What is the electron affinity of calcium (Ca)? It is 0.025 eV.

The element thorium (Th) has an electron affinity of 0.61 eV.

The element phosphorus (P) has an electron affinity of 0.75 eV.

What is the electron affinity of lithium (Li)? It is 0.62 eV.

The measured electron affinity of thallium (Tl) is 0.32 eV.

For gallium (Ga), the electron affinity is 0.30 eV.